Calculated properties

Within r2SCAN meta-GGA, cubic MoSI (#216) is found to have a vibrational contribution to the entropy at 50 K of 9.6 J/(mol K), a vibrational contribution to the entropy at 100 K of 30.0 J/(mol K), a vibrational contribution to the entropy at 200 K of 64.8 J/(mol K), a vibrational contribution to the entropy at 298 K of 90.0 J/(mol K), a vibrational contribution to the entropy at 600 K of 139.2 J/(mol K) and a vibrational contribution to the entropy at 1000 K of 176.7 J/(mol K). Within PBEsol+DMFT, delafossite CoPdO₂ is found to have a γ of 1.436 mJ/(mol K²). Experimentally, it has a Sommerfeld coefficient of 1.28 mJ/(mol K²). A (100) thin film of AlNiRhY₂ (about 8 Å thick (on the ordered crystal's own axes), with Ga for the outermost Al) was studied in PBEsol+DMFT, where its γ equals 8.600 mJ/(mol K²). rhombohedral GaNiMg₂O₆ (#146) (+1% biaxial strain in the (0001) plane) was studied in PBEsol+DMFT, where its γ equals 7.91 mJ/(mol K²). Within r2SCAN meta-GGA, InAlRuO6 (P-31c) is found to have a vibrational contribution to the entropy at 50 K of 6.3 J/(mol K), a vibrational contribution to the entropy at 100 K of 29.7 J/(mol K), a vibrational contribution to the entropy at 200 K of 90.0 J/(mol K), a vibrational contribution to the entropy at 298 K of 147.6 J/(mol K), a vibrational contribution to the entropy at 600 K of 278.1 J/(mol K) and a vibrational contribution to the entropy at 1000 K of 387.0 J/(mol K). Within r2SCAN, harmonic, at constant volume, LaNiGe3 (Cmmm) is found to have a constant-volume heat capacity at 298 K (r2SCAN, harmonic approximation) of 118.5 J/(mol K). Within r2SCAN+rVV10, tetragonal BiInY (#139) is found to have an energy above the convex hull of 121 meV atom⁻¹, an energy of cohesion of 3.82 eV/atom, a density of states at the Fermi energy of 0.46 per eV per atom, an unenhanced Sommerfeld coefficient γ of 3.24 mJ/(mol K²), a mass density of 8.13 g/cc and a formation energy with SOC of -0.637 eV/atom. orthorhombic Ta₂O₅ (#59) was studied in r2SCAN meta-GGA, where its Cv (T = 50 K) equals 21.0 J/(mol K), its Cv (T = 100 K) equals 58.8 J/(mol K), its Cv (T = 200 K) equals 107.8 J/(mol K), its Cv (T = 298 K) equals 132.3 J/(mol K), its Cv (T = 600 K) equals 160.3 J/(mol K) and its Cv (T = 1000 K) equals 168.7 J/(mol K). In experiments on Ta2O5 (phase not stated), the heat capacity is 135 J/(mol K) (300 K, crystalline material).